Simulation summary

DFT (r2SCAN) gives BaAgO3 (Pm-3m, cubic) a ΔH_f of -1.21 eV/atom.
DFT (PBEsol) predicts that Ag2WO4 (Fd-3m, cubic) has a ΔH_f of -1.21 eV/atom. Experiment gives Ag2WO4 (phase not stated) a formation enthalpy of -221.2 kcal/mol (298 K).
DFT (r2SCAN) gives ScInSi2O7 (C2, monoclinic) (remark: doubtful: it includes the strain energy of another functional's geometry) a ΔH_f of -3.00 eV/atom.
DFT (PBEsol) gives AuPbSn (F-43m, cubic) a ΔH_f of -0.06 eV/atom.
r2SCAN+rVV10 predicts that NaAgCrO4 (Pnma) has a ΔH_f of -1.64 eV/atom.
DFT (r2SCAN) predicts that RbNa2Cd3As3 (P63/mcm, hexagonal) has a ΔH_f of -0.44 eV/atom.
r2SCAN+U gives LiFe2NbO6 (Fdd2) a ΔH_f of -2.14 eV/atom.
DFT (PBEsol) predicts that PtIn2 (Fm-3m) has a ΔH_f of -0.48 eV/atom.
DFT (r2SCAN) predicts that MnTlAs (P4/nmm, tetragonal) has a ΔH_f of -0.31 eV/atom.
r2SCAN+rVV10 gives RbTlSe2 (I4/mcm) a ΔH_f of -0.82 eV/atom.
DFT (PBEsol) predicts that FeB-type TiSi has a ΔH_f of -0.85 eV/atom. In the lab, it shows a formation enthalpy of -39.2 kcal/mol (298 K).
r2SCAN+U gives h-LiMnBO3 a ΔH_f of -2.44 eV/atom.
DFT (r2SCAN) gives TiTaC2 (R-3m, rhombohedral) a ΔH_f of -0.90 eV/atom.
DFT (r2SCAN) gives La3SiBi2 (Cmcm, orthorhombic) a ΔH_f of -1.04 eV/atom.
r2SCAN+rVV10 gives Rb4RaAs2 (P21/m) a ΔH_f of -0.63 eV/atom.
DFT (r2SCAN) gives LuMoO4(OH) (P212121, orthorhombic) a ΔH_f of -2.52 eV/atom.
hybrid DFT (HSE06) predicts that Ba2TiReO6 (Fm-3m, cubic) has a ΔH_f of -2.69 eV/atom.
DFT (r2SCAN) gives MgTiNbSn (Pmmm, orthorhombic) a ΔH_f of -0.11 eV/atom.
DFT (r2SCAN) gives Mo3Ag (Pm-3n, cubic) a ΔH_f of 0.43 eV/atom.
DFT (r2SCAN) predicts that Ra3Pd2Hg4 (P-62m, hexagonal) has a ΔH_f of -0.50 eV/atom.
DFT (PBEsol) gives MgTiSe3 (R-3, rhombohedral) a ΔH_f of -1.09 eV/atom.
DFT (r2SCAN) gives CoRuP (P-62m) a ΔH_f of -0.45 eV/atom.
DFT (r2SCAN) gives CuPt-ordered In2SbAs a ΔH_f of -0.29 eV/atom.
vdW-DF3-opt2 gives CaMg2N2 (P-3m1, trigonal) a ΔH_f of -0.99 eV/atom.
r2SCAN+rVV10 gives LaThPSe3 (P21/m, monoclinic) a ΔH_f of -1.89 eV/atom.
DFT (LDA) predicts that Al5GaAs3I3 (Cm, monoclinic) (remark: doubtful: it includes the strain energy of another functional's geometry) has a ΔH_f of -0.28 eV/atom.
DFT (PBEsol) predicts that LiPb2Sn (Fm-3m) has a ΔH_f of -0.09 eV/atom.
DFT (PBE) gives IrCu (P-6m2) a ΔH_f of 0.15 eV/atom.
HSE06+D3 predicts that MoTe2 (P63/mmc, hexagonal) has a ΔH_f of -0.34 eV/atom. As measured, MoTe2 (P21/m) has a formation enthalpy of -84 kJ/mol (powder, 298.15 K, quoted from O'Hare and Hope).
DFT (r2SCAN) predicts that GdAu (Pnma, orthorhombic) has a ΔH_f of -0.87 eV/atom.
hybrid DFT (HSE06) gives AgGaS2 (Pmc21, orthorhombic) a ΔH_f of -0.63 eV/atom. As measured, AgGaS2 (I-42d) has a formation enthalpy of -302.8 kJ/mol (298 K, EMF).
DFT (PBEsol) predicts that B2 NiGa has a ΔH_f of -0.41 eV/atom. In experiments on it, the formation enthalpy is -91 kJ/mol (B2).